Computed values

## Li3TaO4 [P2/c]
DFT (r2SCAN) results
elastic constant (C46): -0.7 GPa

## Zn2Sc6CO [Fm-3m, no. 225]
DFT (r2SCAN) results
colour CIELAB (L*): 74
colour CIELAB (a*): -2
colour CIELAB (b*): -1
colour CIELAB (C*): 2

## tungsten telluride WTe2 [P-6m2, no. 187]
hybrid DFT (HSE06) results
calculated least direct gap: 1.39 eV
calculated band gap with spin-orbit coupling: 0.97 eV
calculated least direct gap with spin-orbit coupling: 1.03 eV
expt.: WTe2 (1T', 6-layer polytype): band gap 0.06 eV (quantum spin Hall monolayer on bilayer graphene/6H-SiC, scanning tunneling spectroscopy)

## tantalum vanadium carbide Ta4V2C3 [P3m1, no. 156]
DFT (r2SCAN) results
density of states within about 0.2 eV of the Fermi level: 0.331 states/eV per atom

## thallium chromium uranium selenide Tl2Cr2USe6 [C2/m, no. 12]
r²SCAN+rVV10 results
field gradient Vzz (Tl): -10.9 ×10²¹ V/m²
field gradient's asymmetry (Tl): 0.03
field gradient Vzz (Cr): -0.76 ×10²¹ V/m²
field gradient's asymmetry (Cr): 0.24
quadrupole coupling size (Cr): 2.75 MHz
highest NQR line (Cr): 1.39 MHz

## lithium manganese oxide LiMnO4 [Cmcm, no. 63]
DFT (r2SCAN) results
electrons per atom (filled shells, Mn 3d): 4.7
band centre from the valence band top (filled shells, Mn 3d): -4.37 eV
electrons per atom (filled shells, O 2p): 4.6
band centre from the valence band top (filled shells, O 2p): -2.21 eV

## hafnium aluminum germanide Hf2AlGe3 [Amm2, no. 38]
DFT (r2SCAN) results
volume: 18 Å³/atom

## Sr6SeTe5 [C2/m, no. 12]
HSE12s results
remark: doubtful
mean electron mass: 0.35 m_e

## Zr-Ru compound Zr15Ru [Pm-3m, no. 221]
PET-OMat-S (machine-learned potential) results
shear modulus (Hill average): 21.54 GPa
Young's modulus (Hill average): 59.53 GPa
elastic constant C11: 105.9 GPa
elastic constant C12: 72.85 GPa
elastic constant C44: 25.73 GPa
Poisson's ratio (Hill average): 0.382

## CrGeON [Pmc2_1, no. 26]
DFT (r2SCAN) results
distance to the next valence band of its spin: 0.00 eV

## yttrium rhodium germanide Y2RhGe [P2_1/m, no. 11]
DFT (r2SCAN) results
mean Bader charge (Y): 1.62 e
mean Bader charge (Rh): -1.80 e
mean Bader charge (Ge): -1.43 e

## Ti2Co2BiSb [Pm]
DFT (r2SCAN) results
volume: 17 Å³/atom

## non-crystalline niobium germanium zirconium oxide (Ge/(Nb+Ge+Zr) = 0.14, Zr/(Nb+Ge+Zr) = 0.14)
r²SCAN with HSE06's shift results
remark: a learned potential made the glass
calculated Tauc gap: 4.156 eV
refractive index at 633 nm: 2.126

## Nd-Pt compound NdPt [Cmcm, no. 63]
DFT (r2SCAN) results
elastic constant (C11): 128 GPa
elastic constant (C12): 70.5 GPa
elastic constant (C13): 85.6 GPa
elastic constant (C22): 151 GPa
elastic constant (C23): 88.2 GPa
elastic constant (C33): 135 GPa

## gold chromium selenide AuCr2Se4 [Fd-3m, no. 227]
DFT (r2SCAN) results
remark: metallic, and in good metals electrons carry most of the heat
bulk over shear modulus: 4.30
longitudinal sound speed: 3.91 km/s
transverse sound speed: 1.65 km/s
mean sound speed: 1.86 km/s
Debye temperature: 200 K
minimum lattice thermal conductivity: 0.52 W/(m K)

## Gd-Ni compound Gd3Ni [Pnma, no. 62]
DFT (r2SCAN) results
volume: 27 Å³/atom
expt.: volume 26.74 Å³/atom (diffraction)

## La-Eu-Pt compound LaEuPt2 [Amm2, no. 38]
DFT (r2SCAN) results
mean Bader charge (La): 1.53 e
mean Bader charge (Eu): 1.33 e
mean Bader charge (Pt): -1.43 e

## monoclinic ZrO2 [P2_1/c, no. 14], nitrogen–scandium defect pair (N_O–Sc_Zr)
hybrid DFT (HSE06) results
remark: the host may rearrange around N_O(+3)
binding energy (positive if they attract) (N_O(+3) + Sc_Zr(-1) → N_O–Sc_Zr(+2)): 1.17 eV

## CsLaTe2 [R-3m]
DFT (PBEsol) results
static permittivity: 13

## AgInW2O8 [P2/c], Nb on W's site
hybrid DFT (HSE06) results
remark: further charges may be stable
transition level above valence band (0/-1): 0.68 eV
transition level below conduction band (0/-1): 2.84 eV

## Fe2SbBr8 [C2/m, no. 12]
r²SCAN+U+rVV10 results
net moment: 0.0 μB/atom

## In(001) (I4/mmm) on a PbS(100) (Fm-3m) substrate
r²SCAN+rVV10 results
shortest distance across: 2.74 Å

## Sc-Mg-Pd-Ga compound Sc2MgPd4Ga [R-3m, no. 166]
DFT (r2SCAN) results
nearest neighbours (Sc–Pd): 2.71 Å
nearest neighbours (Pd–Ga): 2.74 Å
nearest neighbours (Mg–Pd): 2.78 Å

## BiMnO5P [P-1, no. 2], at 300 K
r²SCAN+U results
lattice thermal conductivity within one 100 nm grain (a): 2.0 W/(m K)
lattice thermal conductivity within one 100 nm grain (b): 1.9 W/(m K)
lattice thermal conductivity within one 100 nm grain (c): 2.1 W/(m K)